Simulation summary

formula; space group; system; theory; remark; result; experiment
amorphous Hf–Si–Al–O (20.7 at.% Hf, 7.2 at.% Si, 6.5 at.% Al and 65.6 at.% O); -; -; r2SCAN+rVV10; a learned potential made the glass; "specific heat capacity in the harmonic approximation at 100 K 0.135 J/g·K; specific heat capacity in the harmonic approximation at 150 K 0.205 J/g·K; specific heat capacity in the harmonic approximation at 200 K 0.262 J/g·K; specific heat capacity in the harmonic approximation at 250 K 0.307 J/g·K; specific heat capacity in the harmonic approximation at 300 K 0.341 J/g·K; specific heat capacity in the harmonic approximation at 400 K 0.389 J/g·K"; -
tetradymite (Bi2Te2S); -; -3% uniaxial strain along [11-20]; r2SCAN+rVV10+SOC; -; volume per atom 31 Å³/atom; unstrained Bi2Te2S (R-3m): volume 32.48 Å³/atom (diffraction)
tetragonal IrYBN; P4/nmm; -; DFT (r2SCAN); -; "optical reflectivity R at 450 nm 32 %; optical reflectivity R at 550 nm 37 %; optical reflectivity R at 633 nm 42 %; optical reflectivity R at 650 nm 43 %"; -
monoclinic HgTlCsS2; P2/c; -; r2SCAN+rVV10; -; "electron DOS mass mde 0.39 m_e; Nc at 300 K 6e+18 per cm³; E_CB2 − E_CB1 0.21 eV; effective mass of holes 2.2 m_e; m*_DOS,h 2.5 m_e; NV (300 K) 1e+20 per cm³"; -
tetragonal CuNi5Sb2; I4/mmm; -; DFT (r2SCAN); -; "N_3d(EF) of Ni in states/(eV·Ni atom) 0.91; N_3d(EF) of Cu in states/(eV·Cu atom) 0.14; N_5s(EF) of Sb in states/(eV·Sb atom) 0.046; N_5p(EF) of Sb in states/(eV·Sb atom) 0.47"; -
cubic Sn2Ag3Ge3P6; I-43m; -; r2SCAN with HSE06 band edges; -; "p-type pinning energy E_pin(p) − E_VBM -0.62 eV; n-type Fermi-level limit below the conduction band edge 0.17 eV"; -
tetragonal SnAl7Ba2; P-4m2; -; PET-OMat-S (machine-learned potential); -; lowest zone-centre optic mode frequency (negative when imaginary) 61.56 cm^-1; -
rhombohedral AlFe8Nb3; R3m; -; DFT (r2SCAN); -; volume per atom 13 Å³/atom; -
hexagonal Ti3Zr3Ge2As; P-62m; -; vdW-DF3-opt2; -; mean density of states in a window of roughly ±0.2 eV centred on EF 0.383 states/eV per atom; -
MgCu4Sn-type Ni4MgLa; -; -; DFT (r2SCAN); -; "bare Drude plasma energy 3.12 eV; lowest bulk plasmon energy 11.16 eV; −ε1/ε2 at 633 nm 0.45; solar absorptance of an opaque sample 40 %; luminous transmittance T_lum for a 10 nm thin film 28 %; mean imaginary part of the interband dielectric function from 800 to 2500 nm 46"; -
monoclinic Cd4Mg3S6Se; Cm; -; HSEsol; -; "calculated largest gap near EF 2.533 eV; calculated HOMO-LUMO gap 2.533 eV"; -
orthorhombic Cu3Sc2; Cmce; -; DFT (r2SCAN); -; "CIELAB lightness L* 78; color coordinate a* 5; CIELAB b* 12; chroma C* 13"; -
CsH2F3; P212121; -; DFT (r2SCAN); -; "vibrational frequency with the highest IR intensity 2262 cm^-1; IR intensity of the most intense mode 2117 km/mol; total integrated IR intensity 7651 km/mol; max. polar LO freq. 2725 cm^-1"; -
orthorhombic RuNiMo; Cmcm; -; DFT (r2SCAN); -; "C11 392 GPa; C12 221 GPa; C13 201 GPa; C22 456 GPa; C23 177 GPa; C33 482 GPa"; -
trigonal CrDyTeO6; P-31c; -; r2SCAN+U; -; "Te 5p orbital occupancy per atom 1.2; normalized first moment of the occupied Te 5p projected density of states about the VBM -6.15 eV; O 2p orbital occupancy per atom 5.0; normalized first moment of the occupied O 2p projected density of states about the VBM -3.24 eV"; -
AcBr3(11-20)/trigonal SiO2(10-11) heterointerface, lattice match 2; -; -; r2SCAN+rVV10 with HSE06 band edges; -; "ΔEv (AcBr3 relative to SiO2) 1.51 eV; ΔEc (AcBr3 relative to SiO2) -1.43 eV"; -
orthorhombic Ni2MgH3; Cmce; -; r2SCAN + SOC; The undoped crystal's own electrons and holes change the coefficient by 10 μV/K or more up to 10²⁰ per cm³ at 300 K, up to 10²¹ at 600 K and up to 10²¹ at 900 K, and the second set's often at heavier doping and lower temperature too. Those values hang on the overlap, and on giving electrons and holes the same relaxation time. r2SCAN can close a real gap; "electrical conductivity per relaxation time σ/τ of the undoped material at 300 K 330 ×10¹⁸ per Ω m s; electrical conductivity per relaxation time σ/τ of the undoped material at 600 K 330 ×10¹⁸ per Ω m s; electrical conductivity per relaxation time σ/τ of the undoped material at 900 K 320 ×10¹⁸ per Ω m s"; -
monoclinic YAl3B3O12H3; Cc; -; r2SCAN+rVV10; -; net magnetization 0.0 μB/atom; -
hexagonal PtSc6As2; P-62m; -; DFT (r2SCAN); -; bulk modulus B 91 GPa; -
CrTi6O12; P-1; -; r2SCAN+U; -; volume per atom 10 Å³/atom; -
LaPtGe2; Cmcm; -; optB86b-vdW; -; calculated energy gap 0.0 eV; -
LaSc0.75Lu0.25O3/Ba0.5Pb0.5SnO3 on BaSnO3(001); -; -; a dielectric-dependent hybrid + SOC; this method failed a lab check: barrier for electrons; ΔEc (Ba0.5Pb0.5SnO3 relative to LaSc0.75Lu0.25O3) -3.405 eV; -
monoclinic Mo3Y2Si4; P2_1/c; -; DFT (r2SCAN); -; "avg. Bader charge (Y) 1.56 e; avg. Bader charge (Mo) 0.18 e; avg. Bader charge (Si) -0.92 e"; -
tetragonal BST 50/50 (BaSrTi2O6); I4mm; p-type transport; r2SCAN + SOC; -; "Seebeck coefficient α for a doping density of 1e+18/cm³ at 300 K 630 μV K⁻¹; Seebeck coefficient α for a doping density of 1e+19/cm³ at 300 K 433 μV K⁻¹; Seebeck coefficient α for a doping density of 1e+20/cm³ at 300 K 241 μV K⁻¹; Seebeck coefficient α for a doping density of 1e+21/cm³ at 300 K 81 μV K⁻¹"; -
ZrTi2NiPd3As4; Pm; -; DFT (r2SCAN); -; "Zr 4d orbital occupancy per atom 3.1; normalized first moment of the occupied Zr 4d projected density of states about EF -3.06 eV; Ti 3d orbital occupancy per atom 2.9; normalized first moment of the occupied Ti 3d projected density of states about EF -2.21 eV; Ni 3d orbital occupancy per atom 8.9; normalized first moment of the occupied Ni 3d projected density of states about EF -2.10 eV"; -
rhombohedral RhGaZn3O6; R3m; -; r2SCAN + SOC; "The undoped crystal's own electrons and holes change the coefficient by 10 μV/K or more up to 10¹⁸ per cm³ at 600 K and up to 10¹⁹ at 900 K, and the second set's often at heavier doping and lower temperature too. Those values, of which some even have their sign reversed, hang on the gap, and on giving electrons and holes the same relaxation time. r2SCAN usually makes a gap too narrow. HSE06 gives these bands a gap of 2.30 eV; The holes are so heavy that they may hop rather than move in bands, which the calculation assumes"; "undoped conductivity σ along lattice vector a divided by scattering time τ at 600 K 0.0030 ×10¹⁸ per Ω m s; undoped conductivity σ along lattice vector a divided by scattering time τ at 900 K 0.073 ×10¹⁸ per Ω m s; intrinsic electrical conductivity in the c direction divided by the relaxation time at 600 K 0.0019 ×10¹⁸ per Ω m s; intrinsic electrical conductivity in the c direction divided by the relaxation time at 900 K 0.039 ×10¹⁸ per Ω m s"; -
orthorhombic GaIn2Pd8; Immm; -; DFT (r2SCAN); -; "Ga 4s orbital occupancy per atom 1.2; normalized first moment of the occupied Ga 4s projected density of states about EF -6.91 eV; Ga 4p orbital occupancy per atom 2.0; normalized first moment of the occupied Ga 4p projected density of states about EF -3.61 eV"; -
Ba2NiF6; I4/mmm; (103) surface, ending in half a plane of F over F and F; r2SCAN+U; -; "energy of occupied surface states above the valence band maximum 0.36 eV; empty surface state depth below EC 0.52 eV; isotropic part of the surface stress tensor (positive for tension) 0.3 N/m"; -
trigonal antimony(III) iodide; -; Te-for-Sb substitution, in equilibrium with the phases into which the crystal would decompose; r2SCAN+rVV10 with HSE06 band edges; -; "ΔEf(q = +1) with the Fermi energy at the VBM 0.66 eV; ΔEf(q = 0) with the Fermi energy at the VBM 1.86 eV; ΔEf(q = -1) with the Fermi energy at the VBM 3.20 eV"; -
tetragonal Ag6SiSO8; I4_1/amd; temperature: 300; Boltzmann equation in PET-MAD, on a structure that the potential relaxed and DFT didn't; -; "direction-averaged lattice thermal conductivity at 300 K from the phonon BTE with a machine-learning interatomic potential 1.30 W m-1 K-1; κph at 300 K along the most thermally conductive direction, from the BTE using a machine learning potential (MLP) 1.49 W m-1 K-1; smallest eigenvalue of κ_lat (ML potential, phonon BTE, T = 300 K) 1.20 W m-1 K-1; highest-to-lowest directional ratio of lattice thermal conductivity κl at 300 K obtained by solving the BTE with a machine learning potential (MLP) 1.23; κL,avg (300 K, isotopically pure, BTE, MLIP) 1.30 W m-1 K-1; average fractional linewidth Γ/ω at T = 300 K from the phonon BTE with an ML potential 5.02 %"; -
tetragonal Al2InPAs2; I-4m2; -1% uniaxial strain along [110]; mBJ; -; calculated lowest direct band-gap energy E_dir 2.003 eV; -
orthorhombic Pt8Ce2P; Amm2; -; DFT (r2SCAN); -; "ρ × λ (worst axis) 28.6 ×10⁻¹⁶ Ω m²; spin polarization of the current -25 %"; -